DFT results

Task: estimate the r2SCAN result for BaY3Pt4 (space group Pmmn).
Answer: volume 24 Å³/atom

Task: estimate the rVV10 result for RuTaVW (space group P4mm).
Answer: volume 16 Å³/atom

In experiments on unstrained Sb2Se2Te (R3m), the volume is 28.79 Å³/atom (diffraction).
Task: estimate the r2SCAN+D3(BJ) result for Sb₂Se₂Te (space group R3̄m) (uniaxial [112̄0] strain of -2%).
Answer: volume 29 Å³/atom

Q: What does PET-OMat (a learned potential that was trained on PBE), at its own relaxed structure and not DFT's give for Hf₃Si₂ (space group P4/mbm)?
A: The volume is 18 Å³/atom.

Q: What does CHGNet 0.3.0 (machine-learned potential) give for AuPd₃W₂ (space group Pmm2) (uniaxial [001] strain of +2.4%)?
A: The volume is 16 Å³/atom.

Task: estimate the PBEsol result for In3GaS4Te2 (space group Cm) (at 1.5 GPa).
Answer: volume 27 Å³/atom

Task: estimate the r2SCAN result for InV₃ (space group Cmcm).
Answer: volume 15 Å³/atom

Task: estimate the PET-OMat-S (machine-learned potential) result for B₆Sr (space group Pm3̄m).
Answer: volume 11 Å³/atom

Measurements on unstrained FeNi3 (Pm-3m) find a volume of 11.14 Å³/atom (diffraction).
Q: What does SevenNet-0 (machine-learned potential) give for FeNi₃ (space group Pmmn) ((001) in-plane biaxial strain of -2%)?
A: The volume is 11 Å³/atom.

Q: What does SevenNet-l3i5 (machine-learned potential) give for Mg₃Mn₃Se₂Te₄ (space group Cm)?
A: The volume is 31 Å³/atom.

Q: What does HSE06 give for AgCaSe₄SrY (space group P2/m)?
A: The volume is 26 Å³/atom.

Q: What does r2SCAN give for Ga₃Se₂ (space group R3̄m)?
A: The volume is 21 Å³/atom.